How well do first-principles methods describe antifluorite Mg2Sn (Fm-3m)?

### Entropy at 300 K
| source | value | notes |
|---|---|---|
| PBEsol | 103.1 J/(K mol Mg2Sn) | calculated |
| PET-OMAD-S (machine-learned potential) | 108.1 J/(K mol Mg2Sn) | calculated |
| experiment | 101.5 J/(mol K) | standard entropy, 298 K |
| experiment | 24.25 cal/(mol K) | standard entropy, 298 K |

### Electron mass
| source | value | notes |
|---|---|---|
| r2SCAN | 0.24 m_e | calculated |
| experiment | 1.2 m_e | density-of-states mass |
| experiment | 0.37 m_e | antifluorite, density-of-states |
| experiment | 0.15 m_e | conductivity effective mass |

### Bulk modulus
| source | value | notes |
|---|---|---|
| AM05 | 43 GPa | calculated |
| RPBE | 38.3 GPa | calculated |
| r²SCAN+D3(BJ) | 48.47 GPa | calculated |
| CHGNet 0.3.0 (machine-learned potential) | 38.44 GPa | calculated |
| vdW-DF2 | 33.2 GPa | calculated |
| r²SCAN+D4 | 47.3 GPa | calculated |
| rev-vdW-DF2 | 41.7 GPa | calculated |
| PBE0 | 46.4 GPa | calculated |
| PBEsol | 44.2 GPa | calculated |
| r2SCAN | 46.1 GPa | calculated |
| PBE | 40.72 GPa | calculated |
| HSE06 | 46.1 GPa | calculated |
| LDA | 47.17 GPa | calculated |
| MS2 | 44.65 GPa | calculated |
| experiment | 41.66 GPa | 298 K, adiabatic |